Calculated properties

In1 Ta3 V8 (#156)
functional: DFT (r2SCAN)
bulk modulus: 185 GPa

O2 Se1 Y2 (#164), -1% strain applied along the [11-20] axis
functional: PET-OMAD-S (machine-learned potential)
volume: 16.8 Å³/atom

ordered Mg0.5Zn0.5O (#141), -2.4% strain applied along the [001] axis
functional: PET-MAD-S 1.6 (machine-learned potential)
mean lattice thermal conductivity at 300 K: 15.29 W/(m K)
lattice thermal conductivity across the c axis at 300 K: 14.76 W/(m K)
lattice thermal conductivity along the c axis at 300 K: 16.35 W/(m K)
mean lattice thermal conductivity at 300 K with a single isotope of each element: 15.50 W/(m K)

B1 BaO, +0.8% strain applied along the [001] axis
functional: DFT-PBEsol
lowest optical phonon at the zone centre (negative if imaginary): 37.38 cm⁻¹

Lu2Cu2In (P4/mbm)
functional: DFT (r2SCAN)
field gradient Vzz (Lu): 10.4 ×10²¹ V/m²
field gradient's asymmetry (Lu): 0.97
quadrupole coupling size (Lu): 879 MHz
highest NQR line (Lu): 170 MHz
field gradient Vzz (Cu): -3.63 ×10²¹ V/m²
field gradient's asymmetry (Cu): 0.88

Ag5 Ir1 Y6 (#65)
functional: DFT (r2SCAN)
remark: metallic, and in good metals electrons carry most of the heat
bulk over shear modulus: 2.68
longitudinal sound speed: 3.95 km/s
transverse sound speed: 1.97 km/s
mean sound speed: 2.21 km/s
Debye temperature: 231 K
minimum lattice thermal conductivity: 0.54 W/(m K)

Cl (#64)
functional: optB86b-vdW
remark: without LO-TO splitting
highest zone-center phonon: 456 cm-1
experimental value: highest zone-centre phonon 539 cm⁻¹ (Raman spectroscopy)

film of cubic Si(110) on cubic CuCl(110)
functional: r²SCAN+rVV10
work of separation: 1.40 J/m²
shortest distance across: 2.21 Å
interface dipole: 0.40 eV

monoclinic Ba2BiTaO6, +0.75% strain applied along the [001] axis
functional: CAM-B3LYP
calculated band gap: 6.39 eV
experimental value: Ba2BiTaO6 (R-3): band gap 3.2 eV (film, 40 nm, optical absorption)

Fe1 Pt6 Y1 (#123)
functional: DFT (r2SCAN)
states at the Fermi level: 0.61 per eV per atom

V3 W5 (#229)
functional: PET-OMat-S (machine-learned potential)
lowest optical phonon at the zone centre (negative if imaginary): 142.1 cm⁻¹

NbNiSb (Pnma)
functional: DFT (r2SCAN)
colour CIELAB (L*): 76
colour CIELAB (a*): -1
colour CIELAB (b*): 1
colour CIELAB (C*): 1

orthorhombic SrV2O6(100) grown on rhombohedral GeSb2Te4(0001)
functional: r²SCAN+rVV10 with HSE06 band edges
valence offset (film less substrate): -3.87 eV

film of cubic Nb3Ge(110) on fcc Au(111), coincidence cell 2
functional: r²SCAN+rVV10
work of separation: 3.86 J/m²
shortest distance across: 2.74 Å
contact potential: -1.58 eV

Sr4ZrN4 (P-1)
functional: derived from HSE06, and from the study of doping limits (r²SCAN, against HSE06's band edges)
span between the two doping limits: 1.94 eV

film of orthorhombic BaTiO3(010) on orthorhombic LaScO3(100)
functional: r²SCAN+rVV10
work of separation: 2.77 J/m²
shortest distance across: 1.99 Å
interface dipole: 0.09 eV